Calculated properties

Crystal; Symmetry; System; Functional; Volume [Å³/atom]; experiment
Cu2AuGaSe4; I-42m, No. 121; +1% biaxial strain in the (100) plane; DFT (r2SCAN); 22.3; -
KCO2H; Cmcm, No. 63; -; MACE-MPA-0+D3(BJ) (machine-learned potential); 14.4; -
Ca5Sn2; Cccm, No. 66; -; DFT (r2SCAN); 32.5; -
Sc2SbTe; P4/mmm; -; DFT (LDA); 23.6; -
KYS2; R-3m, No. 166; -; DFT (LDA); 24.2; volume 25.54 Å³/atom (293 K, diffraction)
B19 MoRh; -; -; DFT (r2SCAN); 14.5; -
AuO; C2/m, No. 12; -; r2SCAN+rVV10; 14.9; -
CsKTi2O12I2; C2; -; DFT (r2SCAN); 16.6; -
Ni5CuIn2; R-3m; -; DFT (PBEsol); 12.6; -
Cu3ScO6; P-3m1, No. 164; -; DFT (r2SCAN); 10.9; -
CrSnS2; R-3m; -; DFT (r2SCAN); 20.9; -
NiRhCu4; P4/mmm, No. 123; -; DFT (r2SCAN); 11.7; -
AgHgRhF6; P-31c, No. 163; -; DFT (r2SCAN); 14.7; -
Ba5Ta24O63(BO3); P1; -; DFT (r2SCAN); 13.4; -
Hg7Al; Fm-3m, No. 225; -; r2SCAN+SOC; 23.3; -
SnSSe; P63mc, No. 186; -; DFT (LDA); 23.2; -
cubic perovskite BaMoO3; Pm-3m; +2.4% biaxial strain in the (001) plane; DFT (PBEsol); 13.3; -
Pd6In2Te; P-62m; -; DFT (r2SCAN); 17.3; -
W3CoNiAl3; P-62c, No. 190; -; DFT (PBEsol); 14.2; -
Cu2Ru2O5; Pna21; -; DFT (r2SCAN); 10.5; -
Gd2Rh2Pb; Cmmm; -; r2SCAN+rVV10; 22.4; -
Na2MoCl6; R-3, No. 148; -; r2SCAN+U+rVV10; 24.4; -
Mo2CrIr5; Amm2, No. 38; -; DFT (r2SCAN); 14.2; -
rhombohedral tungsten disulfide; -; -; r2SCAN+D4; 18.2; volume 17.74 Å³/atom (diffraction)